DFT results

HoCrBr6 (space group C2) / r2SCAN+U+rVV10 (remark: 4f levels left out) / calculated min. direct gap 2.28 eV
NbSe5 (space group Cmcm, orthorhombic) / DFT-r2SCAN / magnetization M 0.00 Bohr magnetons per atom
SnMn4Nb (space group F-43m, cubic) / DFT-r2SCAN / magnetization M 0.00 Bohr magnetons per atom
C4H7ClN2Na2O4S (space group Imma, orthorhombic) / r2SCAN+rVV10 shifted to the HSE06 gap / absorption threshold for vertical transitions at α = 1 μm⁻¹ 3.85 eV / calculated excess of the optical onset over the energy gap 0.00 eV / absorption threshold for vertical transitions at α = 10 μm⁻¹ 3.87 eV / direct contribution to the absorption coefficient at 589 nm 0.00 per μm / ideal solar cell efficiency η (thickness L = 0.5 μm, direct absorption) 0.2 %
film of cubic BaNbO3 (100) on tetragonal Pb2ZrTiO6 (110) [perovskite (100)] / r2SCAN+rVV10 / shortest film–substrate distance 2.01 angstrom / interface dipole Δ -0.456 eV
ordered Ta0.75Nb0.25 (space group Cmcm, orthorhombic) / DFT-r2SCAN / resistivity ρ at 300 K 21.0 μΩ cm
AlIr5Zr2B2 (space group P4/mbm, tetragonal), 193Ir Mössbauer effect / DFT-r2SCAN / average isomer shift relative to Ir metal 0.05 mm/s
ordered MgSn0.5Si0.5N2 (space group Pmn21, orthorhombic) / Kwant, on bands from HSE06 with spin-orbit coupling / tunneling resistance-area product (RA) at zero bias 4.6 log₁₀ of Ω cm² / tunnel current density J_tun at a reverse voltage of 0.3 V -2.6 log₁₀ of A/cm²
CaCrO4 (space group I41/amd), at 600 K / DFT-r2SCAN / phonon frequency below which 50% of the heat is carried for a grain size of 100 nm 76 cm^-1 / phonon frequency below which 90% of the heat is carried for a grain size of 100 nm 203 cm^-1
SiN2 (space group Pa-3), electrons / HSE06 + spin-orbit coupling / maximum power factor divided by relaxation time at 300 K 33 ×10¹⁰ W/(m K² s) / maximum power factor divided by relaxation time at 600 K 100 ×10¹⁰ W/(m K² s) / maximum power factor divided by relaxation time at 900 K 150 ×10¹⁰ W/(m K² s)
Au3Si4P4H (space group R3m, rhombohedral) / DFT-PBEsol / bulk modulus 63 GPa
GdSi deposited on AlAs (001) / r2SCAN with HSE06 band edges (remark: this method failed a lab check: a barrier's change between two contacts on one III–V crystal; this method failed a lab check: a barrier's change between two nitrides or other such compounds on Si or Ge; 4f levels left out) / n-SBH 0.39 eV / p-SBH 1.60 eV
Rh6MgGeAs3 (space group P-6m2, hexagonal) / DFT-PBEsol / line resistivity at 8 nm linewidth and 300 K (square cross-section) 82.5 μΩ cm
amorphous Sb32Ag5Se63 / r2SCAN+rVV10 (remark: a learned potential made the glass; this method failed its lab check; its conductivities tend to be low) / vibrational thermal conductivity at 600 K in the Allen–Feldman model 0.176 W/(m·K)
MnPtGa (space group P-62m) / r2SCAN + spin-orbit coupling / spin-only magnetisation 1.04 T; vs measured: MnPtGa (Ni2In type, P63/mmc): saturation moment per atom = 1.05 μB (powder, magnetometry)
ZnGaInO4 (space group P2/m, monoclinic), Ga-site Sn complexed with Zn-site Al, alloy in an ordered configuration / DFT-r2SCAN / E_bind (> 0 is attractive) for Al_Zn^• + Sn_Ga^• -> (Al_Zn-Sn_Ga)^•• -0.33 eV
SnAl4Ru5 (space group P4/mmm, tetragonal) / DFT-r2SCAN / ρλ along the worst axis 10.6 ×10⁻¹⁶ Ω m²
CuInHfS3 (space group P21/m) / r2SCAN shifted to the HSE06 gap / long-wavelength index of refraction 2.88 / high-frequency relative permittivity 8.28 / refractive index at a wavelength of 589 nm 3.22 / birefringence in the long-wavelength limit 0.123 / 589 nm birefringence 0.202 / absorption threshold for vertical transitions at α = 1 μm⁻¹ 1.86 eV
PtSbSe (space group Pmn21, orthorhombic) / r2SCAN+SOC (remark: doubtful: it includes the strain energy of another functional's geometry) / E_form -0.43 eV per atom
Zn3AuIrRhZr3 (space group P-6, hexagonal) / DFT-r2SCAN / bulk modulus 151 GPa
InSc2YN4 (space group P4mm, tetragonal), +1.5% (001) biaxial strain / PBE0 / calculated smallest direct gap 2.198 eV
Rh2Co (space group Cm, monoclinic) / DFT-r2SCAN / elastic modulus c11 404 GPa / elastic modulus c12 155 GPa / elastic modulus c13 177 GPa / elastic modulus c22 418 GPa / elastic modulus c23 157 GPa / elastic modulus c33 379 GPa
ordered MgBr0.5Cl1.5 (space group R-3m, rhombohedral), Mg-site Ni, on the 9e position, fractional coordinates 0.5, 0, 0 / r2SCAN+rVV10 with HSE06 band edges / emission bandwidth at 300 K for hole capture by a center of charge -1 0.52 eV
Zn6NbTi2 (space group P6/mmm, hexagonal) / DFT-r2SCAN / magnetization M 0.00 Bohr magnetons per atom
Bi2LaO4Br (space group P4/mmm, tetragonal) / DFT-r2SCAN / electron density-of-states effective mass 0.31 m0 / Nc at 300 K 4.3e+18 per cm³ / CB1–CB2 separation 1.96 eV / effective mass of holes 1.1 m0 / mh* (DOS) 1.9 m0 / effective DOS Nv (T = 300 K) 6.5e+19 per cm³
Li2WO4-IV (space group C2/c) / DFT-HSE06 / calculated E_gap 5.23 eV; vs measured: Li2WO4 (R-3): optical gap = 4.1 eV (direct-transition Tauc fit, Kubelka-Munk Tauc plot)
IrFeMg2Ge2 (space group Ibam, orthorhombic) / DFT-r2SCAN / Vzz(Ge) -7.29 ×10²¹ V/m² / ηQ(Ge) 0.11 / magnitude of CQ(Ge) 34.5 MHz / highest Ge NQR frequency 5.75 MHz
CoW5Ta6 (space group Immm, orthorhombic) / mTASK / DOS near EF (about ±0.4 eV) 0.556 states/eV per atom
BaGeWO6 (space group P-31c) / DFT-r2SCAN / elastic modulus c11 229 GPa / elastic modulus c12 115 GPa / elastic modulus c13 55.2 GPa / elastic modulus c33 115 GPa / elastic modulus c44 34.7 GPa / elastic modulus c15 20.1 GPa
CH/PtSe2 van der Waals heterostructure / r2SCAN+rVV10 with HSE06 band edges (remark: this method failed a lab check: barrier for holes) / valence band offset of PtSe2 with respect to CH -0.416 eV
TbNiAl4 (space group Cmcm) / DFT-r2SCAN / volume per atom 17.1 Å³ per atom
LaLiPH (space group P4/nmm, tetragonal) / DFT-r2SCAN / occupied H 1s band centre relative to the VBM -3.57 eV